DFT (PBE) predicts that TiGeSi (space group No. 43) has an electronic density of states near the Fermi level (within about 0.2 eV) of 0.345 states/eV per atom.

DFT (PBE) predicts that Zn₄Sm (space group No. 12) has a mass per unit volume of 7.56 g/cc, an energy relative to competing phases of 26 meV atom⁻¹ and a N(EF) of 0.39 per eV per atom.

r2SCAN+rVV10 gives Al₂LiBrCl₆ (space group No. 9) a magnetic moment of 0.00 Bohr magnetons per atom.

r2SCAN+U gives FeMnAcSrO₆ (space group No. 216) a volume of 11.9 Å³/atom.

r2SCAN meta-GGA gives Lu₂O₆S (space group No. 15) a mass per unit volume of 7.87 g/cc, an energy relative to competing phases of -12 meV atom⁻¹ and an atomization energy per atom of 6.07 eV/atom.

DFT (PBEsol) gives MoSiC₂ (space group No. 115) a minimum optical phonon frequency ω_min at the Γ point (imaginary modes negative) of 195.4 1/cm.

r2SCAN+rVV10 predicts that LiRaBr3 (space group I4/mcm) has a magnetic moment of 0.00 Bohr magnetons per atom.

RPBE predicts that Li3In2 (space group R-3m) has an electronic density of states near the Fermi level (within about 0.2 eV) of 0.203 states/eV per atom, a free-carrier plasma energy averaged over all directions of 5.506 eV, an intraband plasma frequency ωp (E ∥ ab) of 5.809 eV, a Drude ħω_p (c-axis component) of 4.843 eV, a directionally averaged resistivity–mean free path product of 16.83 10⁻¹⁶ Ω m² and a ρ0λ within the basal plane of 15.26 10⁻¹⁶ Ω m².

r2SCAN+rVV10 predicts that ZnCs₃Cl₅ (space group No. 17) has a mass per unit volume of 3.76 g/cc, an energy relative to competing phases of 71 meV atom⁻¹ and an atomization energy per atom of 3.22 eV/atom.

PET-OMat-S (machine-learned potential) gives CuAu-ordered In₀.₅Ga₀.₅Sb (space group No. 115) a volume of 33.2 Å³/atom.

HSE06 hybrid DFT gives Ag2GaTe2Br (space group I-4m2) a magnetic moment of 0.00 Bohr magnetons per atom.

r2SCAN+U+rVV10 predicts that RbFeCl4 (space group Cmcm) has a magnetic polarization J of 0.00 T and a min(E_non-FM) − EFM of -157 meV per magnetic atom.

r2SCAN+U+rVV10 predicts that NiHPO₄·3H₂O (space group No. 1) has a volume of 7.8 Å³/atom.

r2SCAN+rVV10 predicts that CsInCrSe3 (space group Cmcm) has a mass per unit volume of 4.80 g/cc, an energy relative to competing phases of 104 meV atom⁻¹ and an atomization energy per atom of 3.46 eV/atom.

r2SCAN+rVV10 predicts that LuAgCdSe3 (space group Imm2) (remark: without LO-TO splitting) has a highest optical phonon frequency at Γ of 183 1/cm.

r2SCAN meta-GGA predicts that InCu₄Ca (space group No. 216) has a plasma energy ħω_p (r2SCAN) of 5.14 eV, a line resistivity at 8 nm linewidth and 300 K (square cross-section, r2SCAN) of 27.9 μΩ·cm, a r2SCAN electron-phonon resistivity at 77 K in the Ziman approximation of 2.49 μΩ·cm, a r2SCAN phonon-limited TCR at 300 K of 0.36 % per K, a r2SCAN Drude scattering time τ at 300 K of 12.7 fs and a r2SCAN electrical resistivity anisotropy ratio (max/min) of 1.

DFT (PBE) predicts that ZnHgBeTe₃ (space group No. 156) has an E_form of -0.28 eV/atom.

r2SCAN meta-GGA gives Ra₂KIO₆ (space group No. 12) an E_form of -1.93 eV/atom.

HSE06 hybrid DFT gives LiLuO2 (space group I41/amd) a computed energy gap of 5.90 eV.

self-consistent phonons (a learned potential corrected by PBEsol, on DFT's structure as the potential relaxed it when warm) gives cubic RbGeI₃ (temperature: 300) a temperature above which SCPH gives no imaginary phonon modes (PBEsol-corrected potential) of 630 K.

rev-vdW-DF2 predicts that a sheet of SnSb2Te4 (space group R-3m) (1 layer) has a cleaving energy of 0.35 J/m^2.

SevenNet-0 (machine-learned potential) predicts that YAgOTe (space group R3m) has a bulk elastic modulus of 44 GPa.

r2SCAN+rVV10 gives BiZr₃Th (space group No. 139) a magnetic moment of 0.00 Bohr magnetons per atom.

r2SCAN+rVV10 gives Li8PtN2 (space group P6/mmm) a magnetic moment of 0.00 Bohr magnetons per atom.

DFT (PBE) predicts that LiBe2GaS4 (space group Pc) has an E_form of -1.03 eV/atom.

r2SCAN+rVV10 predicts that Cs₃H₃S₂ (space group No. 12) has a computed energy gap of 3.36 eV.

r2SCAN meta-GGA gives CuIrW₂ (space group No. 25) a mass per unit volume of 18.02 g/cc, an average nearest-neighbor distance of 2.692 angstrom, a lattice constant a of 2.730 angstrom, a lattice constant b of 4.386 angstrom, a lattice constant c of 4.797 angstrom and an average W-site bond length (12 nearest neighbors) of 2.732 angstrom.

As measured, C (Fd-3m) at ambient pressure has a volume of 5.67 Å³/atom (293 K, diffraction). DFT (PBEsol) gives diamond (C) (at p = 9 GPa) a volume of 5.5 Å³/atom.

r2SCAN meta-GGA gives elpasolite BiNaCs₂F₆ an E_form of -2.87 eV/atom.

r2SCAN+rVV10 gives K4Li3Be3(BF4)F12 (space group P-43n) (remark: without LO-TO splitting) a highest optical phonon frequency at Γ of 1081 1/cm.

r2SCAN+rVV10 gives KTlWO4 (space group C2/c) an E_form of -2.08 eV/atom.

r2SCAN meta-GGA gives BaZr(BO3)2 (space group R-3m) a mass per unit volume of 4.38 g/cc, an energy relative to competing phases of 9 meV atom⁻¹ and an atomization energy per atom of 6.89 eV/atom.